DFT results

PtP2S6 (space group C2), O on S's site, site 4c at 0.24 -0.0 0.76 by r2SCAN+rVV10 with HSE06 band edges -> zero-phonon line for hole capture in charge state -1 1.49 eV, structural relaxation energy after a defect of charge -1 captures a hole 0.48 eV, average phonon energy for hole capture in charge state -1 22 meV, Huang–Rhys factor (lower bound) for hole capture in the -1 charge state 21.6, classical barrier height Eb for nonradiative h⁺ capture at q = -1 0.54 eV, PL peak position for radiative hole capture by the -1 charge state 1.02 eV
antifluorite Mg2Ge (space group Fm-3m) by PBEsol -> G_iso 44.7 GPa, isotropic Young's modulus 105 GPa, isotropic Poisson ratio ν 0.170, elastic stiffness c11 113 GPa, elastic stiffness c12 22.5 GPa, elastic stiffness c13 22.5 GPa [expt.: shear modulus 46.9 GPa (single crystal, isotropic average of measured single-crystal elastic constants), C11 118 GPa (single crystal, 298 K, adiabatic), C12 23 GPa (single crystal, 298 K, adiabatic)]